Computed values

Q: What does r2SCAN+rVV10 give for Cl6Cs2KRu [Fm-3m, no. 225]?
A: The magnetization is 0.039 T.

Task: estimate the HSE06 result for a random alloy of Cu3AsS2Se2 [I-42m].
Answer: energy gap to the conduction band edge at the zone-boundary point k = (0.5, 0.5, 0.5) 0.58 eV

Q: What does r2SCAN+rVV10 give for La8Sn3Bi3 [C2]?
A: The d ln M/d ln V is 4.01 and the K is 51.7 GPa.

Q: What does r2SCAN+U+rVV10 give for Cl2EuH2NiO2 [P3m1, no. 156]?
A: The site-resolved magnetic moment (Eu) is 6.57 μB and the site-resolved magnetic moment (Ni) is -1.67 μB.

Task: estimate the r2SCAN result for beta-BeO (+1% uniaxial deformation along [110]).
Answer: lowest zone-centre optic mode frequency (negative when imaginary) 190.7 cm^-1

Task: estimate the r2SCAN+rVV10 result for O2RaTl2 [R-3m, no. 166].
Answer: occupation n_6s per Tl atom 1.7, centroid of the occupied Tl 6s PDOS (E_VBM = 0) -4.13 eV, occupation n_6p per Tl atom 0.9, centroid of the occupied Tl 6p PDOS (E_VBM = 0) -2.50 eV, occupation n_2p per O atom 5.1 and centroid of the occupied O 2p PDOS (E_VBM = 0) -1.67 eV

Q: What does HSE06 give for N_O in CaO2Zn [Pna21, no. 33] (site 4a: 0.1 0.14 0.45)?
A: The charge-state transition level (1+/0) referenced to the VBM is 0.78 eV, the charge-state transition level (1+/0) under the CBM is 3.07 eV, the charge-state transition level (0/1-) referenced to the VBM is 2.17 eV and the charge-state transition level (0/1-) under the CBM is 1.67 eV.

Q: What does PBEsol give for Pd4S [P-421c]?
A: The electronic DOS in a window of about ±0.2 eV centered on the Fermi energy is 0.510 states/eV per atom.

Task: estimate the r2SCAN+rVV10 result for KTlSiSeS2 [C2/m].
Answer: Si–S nearest-neighbor distance 2.09 Å, Si–Se nearest-neighbor distance 2.23 Å, Tl–S nearest-neighbor distance 2.99 Å and K–S nearest-neighbor distance 3.23 Å

Task: estimate the r2SCAN+rVV10 result for AsTe [Fm-3m, no. 225].
Answer: DOS at the Fermi level 0.48 per eV per atom

Task: estimate the DD-RSH-CAM result for CdSnO3 [R-3] (on the lattice of MgSnO3).
Answer: calculated minimum direct band gap 4.655 eV
Experimentally, unstrained CdSnO3 (ilmenite, R-3) has a band gap of 3.07 eV.

Q: What does r2SCAN give for Vac_Zn (q = 0) in Cd2S3Zn [Imm2, no. 44] (Zn-rich)?
A: The formation energy E_f is 4.56 eV.

Q: What does rVV10 give for C22H12N2O2S [P-1] (at 2 GPa)?
A: The cell length a is 6.761 Å, the b is 10.24 Å, the c-axis lattice parameter is 10.40 Å, the density ρ is 1.746 g/cc, the average nearest-neighbor distance ⟨dNN⟩ is 1.205 Å and the shortest O–neighbor distance in the first coordination shell is 1.455 Å.
Experiment gives C22H12N2O2S (P-1) a = 7.175, b = 10.612, c = 10.682 Å (173.1 K, X-ray diffraction, on the paper's own axes).

Q: What does r2SCAN give for AlCrRuZr [F-43m, no. 216]?
A: The occupation n_3p per Al atom is 2.4 and the centroid of the occupied Al 3p PDOS (E_VBM = 0) is -2.91 eV.

Task: estimate the r2SCAN result for GeO4Ti [Cmmm, no. 65] (600 K).
Answer: phonon frequency below which 50% of the heat is carried 142 cm^-1 and phonon frequency below which 90% of the heat is carried 375 cm^-1

Task: estimate the r2SCAN+rVV10 result for Mn2Te3Se [Pm].
Answer: magnetization 0.49 T and spin polarization ratio at the Fermi level 65 %

Q: What does WC give for AsInSeZn [R3m, no. 160] ((0001) in-plane biaxial strain of +3%)?
A: The energy relative to the unstrained structure is 15.08 meV atom⁻¹ and the mean in-plane stress (negative in compression) is 3.176 GPa.

Q: What does r2SCAN+rVV10 give for NiS5TiY [Pbam, no. 55]?
A: The E_form is -1.35 eV atom⁻¹.

Task: estimate the r2SCAN result for the (0001) facet of AsGeInS [R3m, no. 160].
Answer: surface energy γ 0.03 J/m²

Q: What does r2SCAN+rVV10 give for AgAs2PbS5Tl [P-1, no. 2]?
A: The As–S nearest-neighbor distance is 2.24 Å, the Ag–S nearest-neighbor distance is 2.49 Å, the Pb–S nearest-neighbor distance is 2.82 Å and the Tl–S nearest-neighbor distance is 3.01 Å.

Q: What does r2SCAN give for GaLa2Rh2 [Cmce, no. 64]?
A: The Drude plasma frequency is 3.2 eV, the root mean square electron velocity on the Fermi surface is 0.32 ×10⁶ m/s, the spin-summed density of states at the Fermi energy is 0.83 per eV per atom, the electron–phonon mass-enhancement parameter λ is 1.48, the transport electron-phonon coupling constant is 1.41 and the phonon energy ħω where cumulative λtr(ω) reaches λtr/2 is 6.9 meV.

Q: What does r2SCAN give for the (102) surface of Nb2C [Pbcn]?
A: The surface energy γ is 2.89 J/m².

Q: What does HSE06 give for CaK6PbS12Sc4 [P-1, no. 2]?
A: The calculated electronic band gap is 1.31 eV.

Task: estimate the r2SCAN+rVV10 result for AlBaBi2 [Cmcm, no. 63].
Answer: total DOS at the Fermi energy calculated with SOC 0.39 per eV per atom

Task: estimate the r2SCAN+rVV10 result for C19H14IN [P-1, no. 2].
Answer: electron DOS effective mass 8.4 m₀, Nc at 300 K 6.1e+20 cm⁻³, energy distance from the lowest conduction band to the next 0.11 eV, hole effective mass mp* 5.7 m₀, effective hole mass for density of states calculations 6.5 m₀ and Nv at 300 K 4.1e+20 cm⁻³

Q: What does the study of a defect in DD-RSH-CAM (with r2SCAN+rVV10's lattice and size correction) give for Cu on Hg's site in Ag2HgGeTe2Se2 [C2]?
A: The defect acceptor ionization energy EA − EV from DD-RSH-CAM is 0.07 eV and the deepest defect level from the nearest band edge (DD-RSH-CAM) is 0.07 eV.

Task: estimate the r2SCAN+SOC result for electrons in BaZnO2 [P3121].
Answer: Seebeck coefficient S at T = 900 K and doping concentration 1e+18 cm⁻³ -518 μV/K, Seebeck coefficient S at T = 900 K and doping concentration 1e+19 cm⁻³ -322 μV/K and Seebeck coefficient S at T = 900 K and doping concentration 1e+20 cm⁻³ -144 μV/K

Q: What does PBE0 give for Al on Si's site next to Si on Hf's site in HfSiO4 [I41/amd] (remark: Al_Si–Si_Hf(+1) can rearrange into a lower defect; Al_Si–Si_Hf can rearrange into a lower defect; the host may rearrange around Al_Si–Si_Hf(+1))?
A: The charge-state transition level (1+/0) referenced to the VBM is 0.91 eV.

Q: What does HSE06 give for Cd_Zr in amorphous zirconium-oxygen (33.3 at.% Zr and 66.7 at.% O) (avg. over sites) (remark: this method failed its lab check; a learned potential made the glass)?
A: The charge-state transition level (0/1-) referenced to the VBM is 2.18 eV, the charge-state transition level (0/1-) under the CBM is 3.03 eV, the charge-state transition level (1-/2-) referenced to the VBM is 1.24 eV, the charge-state transition level (1-/2-) under the CBM is 3.97 eV, the charge-state transition level (0/2-) referenced to the VBM is 1.71 eV and the charge-state transition level (0/2-) under the CBM is 3.50 eV.

Task: estimate the r2SCAN result for Al8Mn4Yb [I4/mmm, no. 139].
Answer: shear modulus of elasticity 80.6 GPa, modulus of elasticity 186 GPa, lateral contraction ratio ν 0.15, density ρ 5.02 g/cc, K 88.8 GPa and Ranganathan–Ostoja-Starzewski anisotropy index 0.09

Task: estimate the r2SCAN+rVV10 result for GaTa4Te4S4 [F-43m].
Answer: cohesion energy 5.32 eV atom⁻¹, density ρ 7.49 g/cc and formation energy with SOC -0.799 eV atom⁻¹

Task: estimate the r2SCAN result for AlNbTiV [F-43m, no. 216].
Answer: total magnetic moment per atom 0.25 μ_B/atom